Tables give the ionization energy of krypton as 1351 kJ/mol.

The element gold has an ionization energy of 890 kJ/mol.